Calculations on ordered Mg0.25Cd0.25Zn0.5Te in I-42m with DFT (r2SCAN) yield a lattice thermal conductivity along a at 300 K by the Boltzmann equation in r2SCAN of 6.64 W/(m K), a lattice thermal conductivity along b at 300 K by the Boltzmann equation in r2SCAN of 6.64 W/(m K), a lattice thermal conductivity along c at 300 K by the Boltzmann equation in r2SCAN of 6.18 W/(m K), a free path beyond which half of the heat is carried at 300 K by the Boltzmann equation in r2SCAN of 171.9 nm, a mean lattice thermal conductivity with one isotope of each element at 300 K by the Boltzmann equation in r2SCAN of 6.64 W/(m K) and a share of the heat-carrying phonons' scattering that is by four-phonon collisions at 300 K by the Boltzmann equation in r2SCAN of 18.0 %.
With BEEF-vdW, we obtain for C34H44 in P-1 (remark: doubtful) a hole mass (harmonic mean over directions) of 8.056 m_e.
Calculations on the point defect Li_i in Li8Nb2O9 in P-1 (in the growth that favours it most) with r²SCAN with HSE06 band edges (remark: further charges may be stable) yield a formation energy with Fermi level at valence band top (charge +1) of -2.90 eV and a formation energy with Fermi level at valence band top (charge 0) of 1.35 eV.
Calculations on positive charge carriers (holes) in MgZn2As2 in P-3m1 with HSE06+SOC yield a Seebeck coefficient at 600 K (doping 1e+18 per cm³) of 458 μV/K, a Seebeck coefficient at 600 K (doping 1e+19 per cm³) of 374 μV/K, a Seebeck coefficient at 600 K (doping 1e+20 per cm³) of 189 μV/K and a Seebeck coefficient at 600 K (doping 1e+21 per cm³) of 75 μV/K.
With DFT (r2SCAN), we obtain for Ni2B in Fm-3m a shear modulus of 82.6 GPa, a Young's modulus of 223 GPa, a Poisson ratio of 0.35, a density of 7.62 g/cm³, a hydrostatic bulk modulus of 248 GPa and a universal anisotropy index of 3.9. Experiment gives Ni2B (I4/mcm) a density of 8.03 g/cm³ (X-ray) and a bulk modulus of 236.8 GPa (powder, high-pressure X-ray diffraction).
With DFT (r2SCAN), we obtain for Ba2LaAg6 in P6/mmm a theoretical band gap of 0.00 eV.
Calculations on Nd2Te3 in Pnma with r²SCAN+rVV10 yield a mean Bader basin volume (Nd) of 21.2 Å³ and a mean Bader basin volume (Te) of 40.0 Å³.
Calculations on WMoSe3Te in P3m1 with rVV10 yield a theoretical smallest direct gap of 1.157 eV.
Calculations on BaTi6O13 in P-1 with r²SCAN shifted to the HSE06 gap yield a refractive index at 589 nm (at 33° from c) of 2.32, a refractive index at 589 nm (at 50° from a) of 2.33 and a refractive index at 589 nm (at 58° from b) of 2.39.
Calculations on K3Mo2O6F3 in P63/mmc with DFT (r2SCAN) yield a theoretical band gap of 4.24 eV.
With r²SCAN with HSE06 band edges, we obtain for the point defect Al_Si in ordered Ge0.25Si0.75O2 in P3221 (site 6c at 0.23 0.5 0.68, in the growth that favours it most) (remark: further charges may be stable) a formation energy with Fermi level at valence band top (charge +2) of 1.87 eV, a formation energy with Fermi level at valence band top (charge 0) of 1.78 eV and a formation energy with Fermi level at valence band top (charge -1) of 4.21 eV.
With DFT (r2SCAN), we obtain for the point defect Hf_Zr (14-fold site) in Zr4In2N in I41/amd (1 in 16) a density of states within about 0.4 eV of the Fermi level of 0.569 states/eV per atom.